The measured first ionization energy of silicon (Si) is 787 kJ/mol.

Es has a first ionization energy of 614 kJ/mol.